- Rb3NbSe2Te2 [Fmm2]: PBEsol+DMFT calculated band gap 1.61 eV
- rocksalt HgTe, at 3 GPa: HSE06 calculated band gap 0.00 eV [measured: HgTe (phase not stated) at ambient pressure: band gap 0.0 eV (zero-gap material)]
- rutile GeO2 [P42/mnm], F on O's site next to a vacancy of Ge: PBE0 (remark: the host may rearrange around F_O–v_Ge(0); F_O–v_Ge can rearrange into a lower defect) transition level above valence band (0/-2) 1.87 eV
- tetragonal La2ScIn [I4/mmm]: r2SCAN reflectance (450 nm) 63 %, reflectance (550 nm) 63 %, reflectance (633 nm) 63 %, reflectance (650 nm) 63 %
- Cs2PtBr2Cl2 [Pmm2]: r²SCAN+rVV10 nearest neighbours (Pt–Cl) 2.33 Å, nearest neighbours (Pt–Br) 2.44 Å, nearest neighbours (Cs–Cl) 3.49 Å
- monoclinic TaWO5 [C2/c]: r²SCAN+U mean Bader basin volume (Ta) 9.1 Å³, mean Bader basin volume (W) 10.1 Å³, mean Bader basin volume (O) 13.2 Å³
- triclinic Zr8OsRu [P-1], +1.6% uniaxial strain along [001], other dimensions held: HISS density of states within about 0.2 eV of the Fermi level 0.893 states/eV per atom
- cubic Ac2Pa2O7 [Fd-3m]: r²SCAN + SOC valence spin splitting 0.00 meV, valence spin splitting coefficient α 0.00 eV Å, conduction spin splitting 0.00 meV, conduction spin splitting coefficient α 0.00 eV Å
- Fe2Ir4GaAl [P4/mmm]: r2SCAN volume 13.6 Å³ per atom
- hexagonal TiNiGa [P-6m2]: r2SCAN states at the Fermi level 0.48 per eV per atom
- orthorhombic Y6NiPt [Pmc2_1]: r2SCAN net spin moment (with spin-orbit coupling) 1.30 μB per formula unit
- orthorhombic NaYbSiO4 [Pnma]: r2SCAN energy above hull 0.0 meV/atom, cohesive energy 5.78 eV/atom, density 5.38 g/cm³, formation energy with spin-orbit coupling -3.069 eV/atom
- tetragonal V2Co9Ga [P4/mmm]: r2SCAN reflectance (450 nm) 62 %, reflectance (550 nm) 66 %, reflectance (633 nm) 69 %, reflectance (650 nm) 69 %
- orthorhombic Ba5Fe4S11(100) [Pmn2_1], S termination above Ba and BaS: r²SCAN+rVV10 filled surface states above valence top 0.12 eV, tensile surface stress averaged over directions 0.2 N/m
- orthorhombic CuNbS3 [Pnma], Nb interstitial: r²SCAN with HSE06 band edges (remark: further charges may be stable) unpaired electrons (charge +5) 0.00, unpaired electrons (charge +4) 1, unpaired electrons (charge +3) 2
- Mn2CoGe [F-43m], -0.75% uniaxial strain along [001]: PBEsol+SOC (remark: doubtful) net magnetic moment 0.75 μB per atom [measured: unstrained Mn2CoGe (F-43m): saturation moment per atom 0.7475 μB (polycrystal, 5 K, SQUID)]
- trigonal Ba3As2S8 [P-3m1], +0.75% biaxial strain in the (0001) plane: PBEsol calculated smallest direct gap 0.934 eV
- SrAg2SnSe4 [I222]: HSE06 calculated band gap 0.61 eV
- tetragonal LaMg4Pt2 [P4_2/mnm]: r2SCAN field gradient Vzz (La) 3.63 ×10²¹ V/m², quadrupole coupling size (La) 18.1 MHz, highest NQR line (La) 3.83 MHz, field gradient Vzz (Mg) 1.81 ×10²¹ V/m², field gradient's asymmetry (Mg) 0.45
- Sc3Ni2Zn [P4/mmm]: SevenNet-l3i5 (machine-learned potential) volume 17.0 Å³ per atom
- tetragonal CaSiP2 [P4_12_12], at 600 K: r2SCAN median free path (heat carriers) 14 nm, median speed (heat carriers) 3.1 km/s, median lifetime (heat carriers) 4.2 ps
- hexagonal La2CuZnSi2 [P-6m2]: r2SCAN elastic constant (C11) 164 GPa, elastic constant (C12) 46.0 GPa, elastic constant (C13) 54.3 GPa, elastic constant (C33) 115 GPa, elastic constant (C44) 51.4 GPa
- orthorhombic In5GaSn2 [Pbam]: r2SCAN unscreened plasma energy of free electrons 7.69 eV, least unscreened plasma energy over polarisations 7.20 eV, lowest plasmon 11.76 eV, plasmonic quality −ε1/ε2 at 633 nm 2.2, sunlight absorbed by an opaque piece 10 %, daylight through a 10 nm film 12 %
- tetragonal ZnCdS2 [P-4m2]: r2SCAN density 4.500 g/cm³, mean distance to the nearest neighbour 2.398 Å, mean distance from Zn to its 4 nearest neighbours 2.355 Å, mean distance from Cd to its 4 nearest neighbours 2.528 Å
- monoclinic Sr4Ga2Bi5 [P2/m]: r²SCAN+rVV10 states at the Fermi level 0.37 per eV per atom
- marcasite FeTe2 [Pnnm]: vdW-DF-cx formation energy -0.23 eV per atom [measured: formation enthalpy -17.2 kcal/mol (298 K)]
- monoclinic NaCoRuCl6 [C2]: r²SCAN+U mean electron effective mass 47.00 electron masses
- orthorhombic C15H9N [Fdd2]: r²SCAN+rVV10 nearest neighbours (C–H) 1.08 Å, nearest neighbours (C–C) 1.21 Å, nearest neighbours (C–N) 1.34 Å
- monoclinic Sr2ZnWO6, Al at the Zn position: r²SCAN with HSE06 band edges (remark: further charges may be stable; The perfect crystal gains by a distortion that a defect or a carrier set off in another calculation, so it is probably unstable at 0 K, and these numbers are for the undistorted form) emission width at 300 K (hole capture at charge 0) 0.66 eV
- Pm-3m PbTiO3 (100) covered by Fm-3m CaO (100): r²SCAN+rVV10 work of separation 1.27 J/m², shortest distance across 2.05 Å, interface dipole -2.28 eV
- rhombohedral Rb4Y3PaSe8 [R-3m]: r²SCAN+rVV10 electrons per atom (filled shells, Rb 4p) 6.0, band centre from the Fermi level (filled shells, Rb 4p) -12.86 eV, electrons per atom (filled shells, Y 4d) 1.8, electrons per atom (filled shells, Pa 6d) 2.3, electrons per atom (filled shells, Pa 5f) 1.9, band centre from the Fermi level (filled shells, Pa 5f) -1.11 eV
- monoclinic RbLuBeF6 [P2_1/m], at 300 K: r2SCAN frequency below which heat is carried (50%) 46 cm-1, frequency below which heat is carried (90%) 191 cm-1